DFT results

compound, space group, system, functional, remark, result, observed
Na1 P1 Sr1, #216, -, PBEsol, -, εs 10.1, -
Hg3 Se4 Sn1, #121, uniaxial strain ∥ [100]: +2%, PBEsol, -, mean atomic volume 30.9 Å3/atom, -
Al7 Te10, #155, -, r²SCAN, signs depend on the cell's orientation, second-order nonlinear coefficient d11 9.43 pm/V, -
Ca1 Si6 Sr2, #191, -, r²SCAN, -, nearest-neighbour Si–Si distance 2.35 angstrom; shortest Ca–Si distance 3.27 angstrom; shortest Sr–Si distance 3.28 angstrom, -
ordered Ge₀.₇₅Si₀.₂₅, #115, for T = 600 K, r²SCAN, -, lattice thermal conductivity (κl) along [100] 27 W/mK; b-direction phonon thermal conductivity kph 27 W/mK; c-axis lattice thermal conductivity 23 W/mK, -
Ge3Te4, R-3m, -, r²SCAN, -, crystal density 6.16 g/cc; decomposition energy ΔEd (compound minus competing phases) 49 meV atom⁻¹; energy of cohesion 2.97 eV atom⁻¹; DOS at EF 0.62 per eV per atom, -
NaZn2(HPO4)(PO4), P-1, -, r²SCAN, -, electric field gradient Vzz at Na -0.46 ×10²¹ V/m²; EFG asymmetry parameter η at the Na site 0.15; abs(CQ) for Na 1.16 MHz; highest Na NQR frequency 0.581 MHz; electric field gradient Vzz at H 2.84 ×10²¹ V/m²; EFG asymmetry parameter η at the H site 0.13, -
Ba2 Ca1 O6 Os1, #225, -, r²SCAN, -, mean-field critical temperature 148 K; ΘCW 148 K; total magnon bandwidth W_mag 80 meV, "Curie-Weiss temperature = -156.2 K (from a fit above 100 K, by magnetic susceptibility, on a polycrystal)"
Ga1 Pt2 Sb1 Zr2, #122, P = 2 GPa, TASK, -, calculated Eg 1.41 eV, -
Ba3 O9 Y4, #182, -, r²SCAN, -, bulk elastic modulus 109 GPa, -
Cu2BeSnS4, I-42m, Sb on Sn's site, r²SCAN with HSE06 band edges, -, number of unpaired electrons in the +1 charge state 0.00; number of unpaired electrons in the 0 charge state 1; number of unpaired electrons in the -1 charge state 0.00, -
Ta2 W3, #166, -, PBEsol, -, density of states within about 0.2 eV of the Fermi energy 0.503 states/eV per atom, -
Ba2 Ga3 Si1, #191, under biaxial strain of -1% in the (11-20) plane, r²SCAN, without LO-TO splitting, highest-frequency Γ mode without LO–TO splitting 321 cm-1, -
Zn3PBr2F, Pm, -, r²SCAN+rVV10, -, electric field gradient Vzz at P 1.27 ×10²¹ V/m²; EFG asymmetry parameter η at the P site 0.98; electric field gradient Vzz at F 10.7 ×10²¹ V/m²; EFG asymmetry parameter η at the F site 0.33, -
1L ZrS₂ supported on Sn(101), -, -, r²SCAN+rVV10, -, Wad (unrelaxed) 0.476 J/m^2; interfacial spacing 2.769 angstrom; contact work function 4.288 eV; vacuum level shift on adding the 2D layer 1.001 eV, -
TiO₂(110) (P4₂/mnm) grown on Cs₂P₃(111), -, -, r²SCAN+rVV10, -, interface separation energy 0.525 J/m^2; shortest distance across the interface 2.97 angstrom; potential step due to the interface dipole 2.57 eV, -
Cu2 Mg1 Si1 Te4, #121, electrons in the conduction band, HSE06 with spin–orbit coupling, -, peak thermoelectric power factor per relaxation time at 300 K for a thermopower magnitude of 100 μV/K or more 5.3 ×10¹⁰ W/(m K² s); peak thermoelectric power factor per relaxation time at 600 K for a thermopower magnitude of 100 μV/K or more 20 ×10¹⁰ W/(m K² s), -
TiNbPt2, Cmmm, -, r²SCAN, -, electric field gradient Vzz at Ti -1.54 ×10²¹ V/m²; EFG asymmetry parameter η at the Ti site 0.27; abs(CQ) for Ti 9.19 MHz; highest Ti NQR frequency 1.95 MHz; electric field gradient Vzz at Nb 2.13 ×10²¹ V/m², -
Ag1 Mn1 Na1 Te2, #156, -, r²SCAN+rVV10 shifted to the HSE06 gap, -, calculated onset energy in excess of the band gap Eg 0.13 eV; optical absorption edge at 10 μm⁻¹ (direct transitions only) 2.72 eV; absorption coefficient at 589 nm from direct transitions 3.6 per μm; theoretical maximum power conversion efficiency of a 0.5 μm thick solar cell from direct absorption 24.1 %, -
Ba1 Te2, #140, -, GW (G₀W₀@r²SCAN), -, calculated minimum direct energy gap 2.36 eV; QP renormalization factor Z_VBM 0.77; spectral weight of the quasiparticle peak at the CBM 0.78; calculated SOC-corrected band gap 1.52 eV; calculated minimum direct band gap with spin-orbit coupling 2.28 eV, -
cubic diamond (C), -, As(C)–Hᵢ, HSE06, shallow levels aren't counted, lowest stable charge state 0 e, -
YAP (YAlO₃), -, "ε_biax = +3% in the (100) plane, all other strains zero", HSE06, -, calculated Eg 7.10 eV, -
As3 Ir1, #204, "Hᵢ, under the most favorable growth conditions for the defect", r²SCAN with HSE06 band edges, -, defect formation energy E^f for a mid-gap Fermi level 1.75 eV, -
YZr2RhPt2Zn3, Amm2, -, r²SCAN, -, "plasma energy 3.60 eV; RMS Fermi velocity 3.42 ×10⁵ m/s; ρλ 13.7 ×10⁻¹⁶ Ω m²; ħω_p,min 3.13 eV; largest intraband plasma frequency 4.36 eV; product of resistivity and electron mean free path along the most favourable axis 9.92 ×10⁻¹⁶ Ω m²", -
α-Rh₂As, -, -, PET-OMAD-S (machine-learned potential), -, mean atomic volume 15.2 Å3/atom, -
orthorhombic YF₃, -, "W interstitial migration, charge state +2, unpaired electrons: 2", RPA+ on r²SCAN's orbitals, this method missed its lab check, migration energy barrier in the [0 1 0] direction 1.89 eV, -
SiSe2, I-42d, +3.6% biaxial strain in the (001) plane, OFR2, -, mean atomic volume 26.4 Å3/atom, unstrained SiSe2 (Ibam): volume = 28.28 Å³/atom (diffraction)
Ba1 Co3 O14 P4, #14, -, HSE06, -, high-frequency dielectric constant 2.89; index of refraction (n) 1.70; refractive index anisotropy (Δn) 0.036; reflectivity below the band gap 0.067; electronic polarizability 24.6 Å³ per formula unit, -
C₁₂H₁₁NO₂S₂, #2, -, r²SCAN+rVV10 shifted to the HSE06 gap, -, 589 nm refractive index for polarization 36° off the c-axis 1.59; refractive index at 589 nm in a direction 36° from the b axis 1.99; refractive index for 589 nm light polarised at an angle of 33° to the a-axis 2.29, -
K1 Mn1 Na1 S3, #63, -, r²SCAN+rVV10, -, formation energy -1.04 eV atom⁻¹, -
GaVO4, C2/m, on the lattice of GaNbO4, HSE06, -, calculated minimum direct band gap 3.576 eV, -
Ag3 Fe1 O8 V2, #15, -, r²SCAN+U, -, calculated Eg 1.79 eV, -